Computed values

crystal, space group, expt., method, result
monoclinic barium neptunium molybdenum oxide BaNpMoO6, "C2, no. 5", -, r2SCAN+U, saturation magnetisation μ_0M_s 0.23 T
tetragonal palladium gallium silicide Pd5GaSi, "P4/mmm, no. 123", -, r²SCAN, resistivity–mean free path product along the worst axis 15.4 ×10⁻¹⁶ Ω m²
orthorhombic Nb-Ru-Sn compound Nb5Ru6Sn, "Immm, no. 71", -, r²SCAN, formation enthalpy -0.28 eV/atom
orthorhombic zirconium nickel antimonide Zr3NiSb7, "Pnma, no. 62", "volume 22.50 Å³/atom (295 K, diffraction)", r²SCAN, average volume per atom 22.9 Å³/atom